First-principles data

r2SCAN+rVV10 predicts that C24H24F6PS16 [P-1] has a volume of 11.9 Å³ per atom. In experiments on C24H24F6PS16 (P-1), the volume is 12.77 Å³/atom (298 K, diffraction).
PET-OMATPES (a learned potential that was trained on r2SCAN), at its own relaxed structure and not DFT's gives B19 TiPt [Pmma, No. 51] a volume of 15.4 Å³ per atom. Experiment gives TiPt (Pm-3m) a volume of 16.26 Å³/atom (diffraction).
MACE-MPA-0 (machine-learned potential) gives calcium selenite (CaSeO3) [P21/c, No. 14] (-0.75% biaxial strain in the (010) plane) a volume of 14.9 Å³ per atom.
r²SCAN gives MoNi3Zn2 [P4/mmm] a volume of 12.0 Å³ per atom.
r²SCAN gives Ca2Au3Al4Sn [P-4m2, No. 115] a volume of 20.9 Å³ per atom.
r²SCAN predicts that FePd5As [P4/mmm, No. 123] has a volume of 15.3 Å³ per atom.
LDA gives CdHgZn2S4 [R3m, No. 160] a volume of 21.4 Å³ per atom.
r²SCAN gives YBiO3 [R3c] a volume of 15.9 Å³ per atom.